Calculated properties

crystal & symmetry & case & experimental value & functional & theoretical energy band gap [eV] \\
\hline
Mo2GaC & R3m & - & Mo2GaC (P63/mmc): band gap = 0 eV (a metal, no gap) & HISS & 0.00 \\
K2BaMoWO8 & R3m & - & - & HSE06 hybrid DFT & 6.31 \\
WZrSi2 & P21/m & on the lattice of WTiSi2 & - & HSE12s & 0.00 \\
chalcopyrite AgGaSe$_2$ & - & - & band gap = 1.8 eV (powder, optical band gap) & HSE06 hybrid DFT & 1.42 \\
Sn$_2$PtS$_6$ (tin platinum sulfide) & C2/m, #12 & - & - & ωB97X & 6.82 \\
CsIn$_2$PuI$_6$ (cesium indium plutonium iodide) & P1, #1 & - & - & HSE06 hybrid DFT & 1.87 \\
Ba$_2$TlVO$_6$ (barium thallium vanadium oxide) & I4/m, #87 & fixed Ba$_2$TlNbO$_6$ cell & - & DFT-LDA & 0.85 \\
Sr6Ge2NS & P21/c & - & - & HSE06 hybrid DFT & 0.00 \\
C$_8$H$_8$O$_2$Te$_2$ & P-1, #2 & biaxial ε$_∥$ = +0.5%, (001) plane & - & r2SCAN+D3(BJ)-ATM & 0.38 \\
Hf-Ti-Mo-Ag compound HfTiMoAg & P4mm, #99 & - & - & HSE06 hybrid DFT & 0.00 \\
PdSnAs & P21/c & - & - & HSE06 hybrid DFT & 0.00 \\
Cd$_2$Mg$_6$S$_5$Te$_3$ & P3m1, #156 & - & - & HSE06 hybrid DFT & 1.38 \\
WMoSe4 & Cm & - & Mo0.5W0.5Se2 (monolayer, P63/mmc): optical gap = 1.65 eV (monolayer, 12 K, photoluminescence) & r2SCAN50 & 3.29 \\
NbTi$_3$Ge$_2$ (niobium titanium germanide) & I4mm, #107 & - & - & HSE06 hybrid DFT & 0.00 \\
RuAgCo & Pmm2 & - & - & r2SCAN-L & 0.00 \\
Ca-Mg-Bi compound CaMgBi & I4/mmm, #139 & - & - & HSE06 hybrid DFT & 0.00 \\